With r2SCAN meta-GGA, we obtain for Zr$_{4}$Pt$_{2}$In$_{5}$ (P2/m) a bandgap calculated with spin–orbit coupling (SOC) of 0.00 eV.
Calculations on a random solid solution of CdTe$_{0.486}$Se$_{0.514}$ (F$\bar{4}$3m) with HSE06 hybrid DFT yield a bandgap calculated with spin–orbit coupling (SOC) of 1.22 eV, a calculated band-gap bowing of 0.50 eV and a bowing parameter with spin-orbit coupling of 0.55 eV.
Calculations on Y$_{6}$PtTe$_{5}$ (C2/m) with HSE06 hybrid DFT yield a bandgap calculated with spin–orbit coupling (SOC) of 0.00 eV.
Calculations on CaAlTaO$_{5}$ (P2$_{1}$/c) with HSE06 hybrid DFT yield a bandgap calculated with spin–orbit coupling (SOC) of 5.54 eV.
Calculations on Ti$_{2}$Ir$_{5}$Pt (Pbam) with r2SCAN meta-GGA yield a bandgap calculated with spin–orbit coupling (SOC) of 0.00 eV.
With HSE06 hybrid DFT, we obtain for a random solid solution of CuBS$_{0.5}$Se$_{1.5}$ (I$\bar{4}$2d) a bandgap calculated with spin–orbit coupling (SOC) of 2.37 eV and a calculated band-gap bowing of 0.50 eV.
With r²SCAN+rVV10, we obtain for Cs$_{4}$OsH$_{6}$ (Im$\bar{3}$m) a bandgap calculated with spin–orbit coupling (SOC) of 0.00 eV.
Calculations on Sc$_{2}$GeTe (P6$_{3}$/mmc) with HSE06 hybrid DFT yield a bandgap calculated with spin–orbit coupling (SOC) of 0.00 eV.
Calculations on HfTi2C3 (P-3m1) with r2SCAN meta-GGA yield a bandgap calculated with spin–orbit coupling (SOC) of 0.00 eV.
Calculations on Zn3Sb2 (C2/m) with HSE06 hybrid DFT yield a bandgap calculated with spin–orbit coupling (SOC) of 0.00 eV.
With HSE06 hybrid DFT, we obtain for a random solid solution of Hg$_{0.257}$Mg$_{0.743}$Te (F$\bar{4}$3m) a bandgap calculated with spin–orbit coupling (SOC) of 1.87 eV and a calculated band-gap bowing of 1.67 eV.
With HSE06 hybrid DFT, we obtain for Pd3BBi (Pm-3m) a bandgap calculated with spin–orbit coupling (SOC) of 0.00 eV.
Calculations on U2Co2Sn (P4/mbm) with r2SCAN meta-GGA yield a bandgap calculated with spin–orbit coupling (SOC) of 0.00 eV.
Calculations on Mn2CrTe4 (Imma) with r²SCAN+rVV10 yield a bandgap calculated with spin–orbit coupling (SOC) of 0.00 eV.
With HSE06 hybrid DFT, we obtain for PZT 80/20 (Cm) a bandgap calculated with spin–orbit coupling (SOC) of 3.75 eV.
Calculations on Sc2PtS (Cmcm) with r2SCAN meta-GGA yield a bandgap calculated with spin–orbit coupling (SOC) of 0.00 eV.
Calculations on BeHfTe (Cmcm) with HSE06 hybrid DFT yield a bandgap calculated with spin–orbit coupling (SOC) of 0.00 eV.
With r2SCAN meta-GGA, we obtain for Sc$_{8}$FeSn$_{2}$ (Immm) a bandgap calculated with spin–orbit coupling (SOC) of 0.00 eV.
Calculations on ZrTaRu (Cmcm) with r2SCAN meta-GGA yield a bandgap calculated with spin–orbit coupling (SOC) of 0.00 eV.
Calculations on a random solid solution of Ga$_{0.5}$Al$_{1.5}$O$_{3}$ (C2/m) with HSE06 hybrid DFT yield a bandgap calculated with spin–orbit coupling (SOC) of 5.74 eV, a calculated minimum direct band gap of 5.98 eV and a calculated band-gap bowing of 1.26 eV. Experiment gives Ga0.5Al1.5O3 (alloy, R-3c) a band gap of 7.88 eV (film, XPS energy-loss onset).
Calculations on RbCmW$_{2}$O$_{8}$ (C2/c) with r2SCAN meta-GGA yield a bandgap calculated with spin–orbit coupling (SOC) of 2.86 eV.
Calculations on Ba$_{3}$PuTe$_{4}$ (Cmmm) with r²SCAN+rVV10 yield a bandgap calculated with spin–orbit coupling (SOC) of 0.00 eV.
With r2SCAN meta-GGA, we obtain for TiAgAuIn (I$\bar{4}$m2) a bandgap calculated with spin–orbit coupling (SOC) of 0.00 eV.
With r2SCAN meta-GGA, we obtain for MgAg$_{14}$Sb (Amm2) a bandgap calculated with spin–orbit coupling (SOC) of 0.00 eV.